DFT-r2SCAN run on As0.31Ge0.28Se0.25Te0.16 glass (remark: a learned potential made the glass) finished: static relative permittivity ε_r = 16.028
DFT-r2SCAN run on Co2CuAl (No. 69) finished: cell parameter a = 5.152 Å, b = 5.155 Å, unit cell dimension c = 7.086 Å, crystallographic density D_x = 7.356 g/cm³, mean nearest-neighbor separation = 2.541 Å, Cu–neighbour distance averaged over the 12 closest atoms = 2.553 Å
r²SCAN+rVV10 run on LaTe1−xBix (x = 0.767) (No. 225), randomly substituted solid solution finished: mixing energy per atom (ΔE_mix) = -21.5 meV/atom, regular solution parameter Ω = -0.240 eV per shared site, crystallographic density D_x = 7.64 g/cm³, excess volume relative to Vegard's law = 0.0 %
r²SCAN with spin–orbit coupling run on Ca3Mg2Cu2As4 (No. 164) (remark: The undoped crystal's own electrons and holes change the coefficient by 10 μV/K or more up to 10¹⁸ per cm³ at 600 K and up to 10¹⁹ at 900 K, and the second set's often at heavier doping and lower temperature too. Those values hang on the gap, and on giving electrons and holes the same relaxation time. r2SCAN usually makes a gap too narrow. HSE06 gives these bands a gap of 0.87 eV) finished: thermoelectric power of the undoped crystal parallel to the a axis at room temperature = 255 uV/K, thermoelectric power of the undoped crystal parallel to the a axis at 600 K = 154 uV/K, thermoelectric power of the undoped crystal parallel to the a axis at 900 K = 119 uV/K, thermoelectric power of the undoped crystal parallel to the c axis at room temperature = -754 uV/K, thermoelectric power of the undoped crystal parallel to the c axis at 600 K = -594 uV/K, thermoelectric power of the undoped crystal parallel to the c axis at 900 K = -525 uV/K
DFT-r2SCAN run on Nb5Cu (P4/mmm) finished: average volume per atom = 17 Å3/atom
r²SCAN+rVV10 shifted to the HSE06 gap run on NbSeS (No. 160) finished: calculated onset–gap separation (E_onset − E_gap) = 0.10 eV, direct-transition absorption onset at α = 10 × 10⁴ cm⁻¹ = 0.73 eV, direct optical absorption coefficient α at λ = 589 nm = 15 per μm, ideal solar conversion efficiency of a 0.5 micron thick PV cell without phonon-assisted absorption = 18.8 %
HSE06 with spin–orbit coupling run on Y4MgSe7 (No. 8) finished: intrinsic S(600 K) along the σ_max axis = -888 uV/K, intrinsic S(900 K) along the σ_max axis = -607 uV/K, thermopower S at 600 K (undoped, direction of second-highest electrical conductivity) = 1097 uV/K, thermopower S at 900 K (undoped, direction of second-highest electrical conductivity) = 823 uV/K, S (undoped, third-best conducting axis, 600 K) = -274 uV/K, S (undoped, third-best conducting axis, 900 K) = -203 uV/K
DFT-r2SCAN run on Li2BaHfO4 (No. 121) finished: softest optical mode frequency at q = 0 (negative if unstable) = 127.3 cm-1
DFT-r2SCAN run on CaRu2O6 (P-31m), at 600 K finished: v_median of heat carriers along the axis of largest κ = 2.3 km s⁻¹, τ_median of heat carriers along the axis of largest κ = 3.2 ps
DFT-r2SCAN run on Ba3SrTa2O9 (No. 164), +1.2% equibiaxial strain in (10-10) finished: energy relative to the unstrained structure = 2.548 meV/atom, mean in-plane stress (negative in compression) = 2.151 GPa
DFT-r2SCAN run on HfTa4B6 (No. 65) finished: calculated band-gap energy = 0.0 eV
DFT-HSE06 run on CaV(BO3)2 (No. 2) finished: largest sphere-integrated V moment magnitude = 0.81 Bohr magnetons
PBE0 run on BaMn2As2 (No. 139) finished: μ_spin(Mn) = 4.24 Bohr magnetons; vs experiment: ordered moment = 3.88 μB (tetragonal ThCr2Si2-type, for Mn, 10 K, neutron powder diffraction)
PBEsol+DMFT run on Mn3Co2, (001)-cut slab, t_film ≈ 9 Å, surface ∥ parent {11-21}_hex, Ir replacing the outermost Co finished: long-time d-shell moment in the paramagnet (maximum over sites) = 3.529 Bohr magnetons, max. instantaneous d moment = 3.704 Bohr magnetons
r²SCAN+rVV10 run on Sr2N (R-3m), (01-111) surface, ending in Sr over Sr, N and Sr finished: perpendicular relaxation of the outermost strontium atoms away from the slab's central plane = -1.48 Å
PET-OMat-S (machine-learned potential) run on La8Sb3As2S3 (C2/m), +1% uniaxial strain along [001] finished: average volume per atom = 30 Å3/atom